Compound	Space group	Case	Method	Remark	Result	measured
gamma-glycine (C₂H₅NO₂)	P3₁, no. 144	at 1 GPa	HSE06+D3	-	calculated energy gap 6.91 eV	C2H5NO2 (P31) at ambient pressure: optical gap 4.86 eV (UV-vis transmission)
Ti3VCN	Amm2	-	DFT (PBEsol)	-	ρ 5.125 g/cc; mean NN distance 2.026 Å; unit-cell parameter a 3.005 Å; unit-cell edge length b 6.998 Å; unit-cell edge length c 6.796 Å; avg. NN distance at the V site (3 neighbors) 1.996 Å	-
MnGa₃	Pnma, no. 62	-	r2SCAN meta-GGA	-	E_form -0.08 eV per atom	-
YH₂(111)/SrO(100) stack	-	-	r²SCAN+rVV10	this method failed a lab check: work of separation	W_sep 0.471 J/m2	-
NiTiTeO₆	P312, no. 149	temperature: 300	Boltzmann equation in r²SCAN+U	without scattering by spins	average lattice thermal conductivity at 300 K (r2SCAN+U) 7.56 W/m·K; lattice thermal conductivity along the least conductive direction at 300 K (BTE, r2SCAN+U) 6.94 W/m·K; lattice thermal conductivity anisotropy κ_max/κ_min at 300 K (r2SCAN+U, BTE) 1.14	-
RbPbPS4	P212121	-	r²SCAN+rVV10	-	effective mass of holes in the b direction 1.8 m0; hole effective mass along a 4.0 m0; mh* (∥ c) 37 m0	-
SnSi9	I-4	-	r2SCAN meta-GGA	-	net magnetization 0.00 μ_B/atom	-
CaUS3	Pnma	-	HSE06 hybrid DFT	-	calculated minimum direct band gap 2.02 eV	-
KSn₃Te₄	Cmmm, no. 65	(010) slab	DFT (PBEsol)	-	surface energy per unit area 0.18 J/m2	-
Rb(H2SeO3)(HSeO3)	P212121	-	r2SCAN meta-GGA	-	B0 19 GPa	-
LaScSi3	Cmcm	-	r2SCAN meta-GGA	-	λ_dip (reflectance) 410 nm; dip reflectivity R_dip 41 %	-
Mg₃O(CO₃)₂	I4̄2m, no. 121	-	r2SCAN meta-GGA	-	elastic constant C11 122 GPa; elastic constant C12 64.8 GPa; elastic constant C13 49.2 GPa; elastic constant C33 129 GPa; elastic constant C44 43.9 GPa; elastic constant C66 40.3 GPa	-
Ag₂Au	Cmcm, no. 63	-	DFT (PBEsol)	-	room-temperature resistivity 2.9 uOhm cm	-
MnIn2Zr2S6	C2/m	-	r²SCAN and PBEsol+U	has imaginary modes	electronic part of the relative permittivity (εel) 10.8; lattice contribution to the permittivity ε_latt 40.8; real part of the refractive index 3.29; Δn 0.271; reflectance in the transparent region below the gap 0.285; electronic polarizability volume 48.5 Å³ per formula unit	-
Sr₄Ce₃PaN₈	R3̄m, no. 166	-	r2SCAN meta-GGA	-	net magnetization 0.06 μ_B/atom	-
RbBiCr₄O₁₄	P2₁/c, no. 14	Pb(Bi)	HSE06 hybrid DFT	-	transition level ε(+1/−1) measured from the VBM 1.24 eV; transition level ε(+1/−1) measured down from the CBM 2.19 eV	-
WCrP₂	Imm2, no. 44	-	r2SCAN meta-GGA	-	net magnetization 0.00 μ_B/atom	-
Ag₂ZrS₃	C2/m, no. 12	-	HSE06 hybrid DFT	-	calculated energy gap 1.70 eV	-
Mg₈RhZn₂	C2/m, no. 12	-	r2SCAN meta-GGA	-	average Bader volume per Mg atom 8.0 Å3; average Bader volume per Rh atom 57.8 Å3; average Bader volume per Zn atom 44.2 Å3	-
Co₂NiSi₆	P3̄m1, no. 164	-	mBEEF	-	calculated energy gap 0.00 eV	-
Sr2Pt2Al	Immm	-	r2SCAN meta-GGA	-	width of the hyperbolic frequency range 0.00 eV; avg. Im ε_inter for λ from 800 to 2500 nm 29	-
TbCd₂	P6/mmm, no. 191	neutral V(Cd), Cd-rich	r2SCAN meta-GGA	-	E_f (unrelaxed) 1.74 eV; change in total magnetization ΔM (4f moments not counted) -0.6 Bohr magnetons	-
BaHfAs₂O₈	C2/m, no. 12	-	G0W0+BSE	-	electron–hole binding energy of the lowest direct excitonic state 1.388 eV; energy of the lowest optically active exciton 5.650 eV; BSE refractive index at 589 nm 1.754	-
CaSn(PO₄)₂	C2/m, no. 12	-	r2SCAN meta-GGA	-	E_form -2.55 eV per atom	-
Ba₂YbSbO₆	Fm3̄m, no. 225	-	r2SCAN meta-GGA	-	abs(m_spin) on Yb (SOC) 0.86 Bohr magnetons; net spin moment with SOC 0.91 μB per formula unit	-
Cu₂CdGeTe₂Se₂	Fmm2, no. 42	V(Ge), in the growth that favours it most	r²SCAN+rVV10 with HSE06 band edges	-	formation energy (charge +2, Fermi level at VBM) 2.23 eV; formation energy (charge -1, Fermi level at VBM) 3.18 eV; formation energy (charge -2, Fermi level at VBM) 3.27 eV; formation energy (charge -3, Fermi level at VBM) 3.80 eV	-
Ba₂AuIn₃	Cm, no. 8	-	r2SCAN meta-GGA	-	lowest zone-centre optic mode frequency (negative when imaginary) 31.45 cm-1	-
Y2Co3Si	R-3m	-	r2SCAN meta-GGA	-	imaginary part of the interband dielectric function at 0.5 eV 64; imaginary part of the interband dielectric function at 0.75 eV 58; imaginary part of the interband dielectric function at 1 eV 47; imaginary part of the interband dielectric function at 1.25 eV 33; imaginary part of the interband dielectric function at 1.5 eV 25; imaginary part of the interband dielectric function at 2 eV 18	-
Mo₄Cr₂Al₃C₃	C2/c, no. 15	-	r2SCAN meta-GGA	-	ρλ along the worst axis 29.8 ×10⁻¹⁶ Ω m²; degree of spin polarization of the current -56 %	-
C₁₂H₁₁HgI₂N₃O₂	P1̄, no. 2	-	r²SCAN+rVV10	-	mean net atomic charge of Hg from Bader analysis 0.54 e; mean net atomic charge of C from Bader analysis 0.43 e; mean net atomic charge of O from Bader analysis -1.20 e; mean net atomic charge of N from Bader analysis -1.30 e; mean net atomic charge of H from Bader analysis 0.11 e; mean net atomic charge of I from Bader analysis -0.30 e	-
Ba(BrO₃)₂	Fdd2, no. 43	-	HSE06 hybrid DFT	-	calculated energy gap 6.15 eV	-
Ba2YScS5	Cmc21	at 600 K	r²SCAN+rVV10	-	50% quantile of the κL-weighted phonon frequency distribution for a 100 nm grain size 50 cm-1; 90% quantile of the κL-weighted phonon frequency distribution for a 100 nm grain size 266 cm-1	-